TiWB3 in #63; DFT-r2SCAN; elastic tensor component C44 262 GPa; elastic tensor component C55 265 GPa; elastic tensor component C66 275 GPa
Ni2Fe3Nb(PO4)6 in #146; DFT-HSE06; calculated bandgap 4.0 eV
PtSnMoS6 in #156; PBEsol+DMFT; largest long-lived d-shell local moment in the paramagnetic state 0.340 μB; largest instantaneous d-shell moment m_inst 1.885 μB; quasiparticle mass renormalization 1.313
YScW2N6 in #15; DFT-r2SCAN; bulk elastic modulus 125 GPa
titanium diselenide (TiSe2) in #136; DFT-HSE06; V/N 23 Å³ per atom [measured: TiSe2 (P-3m1): volume 21.80 Å³/atom (diffraction)]
Cs2TlRuF6 in Fm-3m; r2SCAN with spin–orbit coupling; spin contribution to the magnetization 0.06 T
GdNpPO in Pmc21; DFT-r2SCAN; largest magnetic moment from the spin density integrated over an atomic sphere 6.89 μB; E(best non-AM order) − E(best AM order) -40 meV per magnetic atom
Ca3Ni4P4 in #71; DFT-r2SCAN; R at λ = 450 nm 37 %; R at λ = 550 nm 44 %; R at λ = 633 nm 45 %; R at λ = 650 nm 45 %
Pt5ZnP in #123; DFT-r2SCAN; T_c assuming an effective Coulomb repulsion μ* of 0.10 0.00 K; T_c assuming an effective Coulomb repulsion μ* of 0.16 0.00 K
Sr2Pt4Sn3Sb in P-4m2; DFT-r2SCAN; unscreened plasma energy of the conduction electrons 4.42 eV; smallest principal value of unscreened ħω_p 2.06 eV; energy of the lowest-lying plasmon 11.84 eV; quasi-static Q_LSPR (−ε_1/ε_2) at 633 nm 0.64; fraction of incident sunlight absorbed by an opaque specimen 37 %; daylight transmittance of a 10 nm film 36 %
(100)-oriented ZrCoPt2 surface in #139, t_film = 7.8 Å; AM05 (remark: doubtful: it includes the strain energy of another functional's geometry); specific surface energy 2.7 J m-2
Ruddlesden-Popper Ba2ZrO4 in #139, zirconium self-interstitial (Zr_i); r2SCAN with HSE06 band edges (remark: further charges may be stable); unpaired-spin count for q = +4 0.00; unpaired-spin count for q = +3 1; unpaired-spin count for q = +2 0.00
BeZnSi2Sb4 in #82; LC-ωPBE; calculated bandgap 5.1 eV
La3SiN in P4/mbm; r2SCAN+rVV10; mean La Bader volume 24.1 Å³; mean Si Bader volume 37.7 Å³; mean N Bader volume 14.6 Å³
(001)-oriented CuGaGeTe4 surface in #82, top layer Ga, then 2 Te, from the bulk band edges; DFT-HSE06; surface electron affinity χ 4.3 eV
beta-silicon nitride in #176, complex formed by a hafnium atom occupying a silicon lattice site and a missing silicon atom (HfSi–VSi); DFT-HSE06 (remark: Hf_Si–v_Si(-4) may not be converged; Hf_Si–v_Si can rearrange into a lower defect); metastable transition level ε(3-/4-) measured from the VBM 2.58 eV; metastable transition level ε(3-/4-) measured down from the CBM 3.20 eV
LaYRhPd in #38; DFT-r2SCAN (remark: metallic, and in good metals electrons carry most of the heat); bulk modulus divided by modulus of rigidity 3.54; P-wave velocity V_P 3.83 km/s; shear wave velocity 1.74 km/s; Debye sound velocity v_D 1.96 km/s; Debye temperature θ_D 205 K; minimum phonon thermal conductivity 0.50 W/(m K)
Y6In5Ga in C2/m, neutral Y-on-In antisite (site 2 of 3), 36-atom cell, from the pure elements; r2SCAN+SOC (remark: doubtful: it includes the strain energy of another functional's geometry); defect formation energy 1.0 eV
La4CoCl5 in #12; r2SCAN+rVV10; hole mass along the b-axis 1.1 mₑ; hole effective mass along a direction 16° from [10−1] 2.8 mₑ; m_h at 23° to the (100) plane normal 8.2 mₑ
Cs2KMoBrF5 in #107, under biaxial strain of +3% in the (001) plane; GAM; magnetic moment 0.3 μ_B/atom
cerium sulfide iodide (CeSI) in #61, at T = 300 K; r2SCAN+rVV10; upper cut-off frequency enclosing 50% of the integrated spectral thermal conductivity κ(ω) 38 cm⁻¹; upper cut-off frequency enclosing 90% of the integrated spectral thermal conductivity κ(ω) 198 cm⁻¹
amorphous SnO2-In2O3-Ga2O3 (molar ratio 76.5:13:10.5); r2SCAN+rVV10 (remark: a learned potential made the glass); density 6.52 g/cm³
FeRh5In4 in #123; DFT-r2SCAN; modulus of rigidity 68.3 GPa; Young's modulus 182 GPa; Poisson's ratio 0.33; density 10.8 g/cm³; bulk modulus of elasticity 179 GPa; A^U 1.0
Ca4Nb2O9 in #14, electrons as charge carriers; r2SCAN with spin–orbit coupling; maximum S²σ/τ at 300 K 11 ×10¹⁰ W/(m K² s); maximum S²σ/τ at 900 K 20 ×10¹⁰ W/(m K² s)